First-principles data

Rb2MgTe4 in I-42d, no. 122
functional: DFT-HSE06
theoretical direct gap Eg^dir: 1.49 eV

CuCr2S4 in P2/m
functional: DFT-PBE
ρ_calc: 3.88 g/cc
decomposition energy (negative if stable): 100 meV/atom
cohesive energy: 3.98 eV per atom
density of states at the Fermi level: 0.34 per eV per atom

alpha-platinum dioxide in P6_3mc, no. 186, 2D sheet, 2 layers
functional: PET-OMat-S+D3(BJ) (machine-learned potential)
cleavage energy: 0.5 J m-2

rock-salt strontium telluride in Fm-3m, no. 225, +1.6% biaxial strain in the (001) plane, other dimensions held
functional: HSE06@PBE
theoretical E_gap: 2.5 eV
experiment: unstrained SrTe (Fm-3m): smallest direct gap = 3.6 eV (optical spectroscopy)

PuRuB2 in Pnma, no. 62
functional: DFT-PBE
maximum local magnetic moment: 4.21 Bohr magnetons
volume magnetization μ0M: 1.02 T
magnitude of the spin polarisation of the Fermi-level density of states: 85 %
energy advantage of parallel spin alignment over the best alternative arrangement: 48 meV per magnetic atom

anti-CdI2-type tantalum hemicarbide
functional: RPBE
average volume per atom: 14 Å^3/atom
experiment: volume = 13.77 Å³/atom (293 K, diffraction)

ordered InAs0.5Sb0.5 in P-4m2, no. 115
functional: PET-MAD-S 1.6 (machine-learned potential)
minimum optical phonon frequency ω_min at the Γ point (imaginary modes negative): 49.37 cm^-1

Ti2In5 in P4/mbm
functional: r²SCAN+rVV10
magnetic moment: 0.0 μB per atom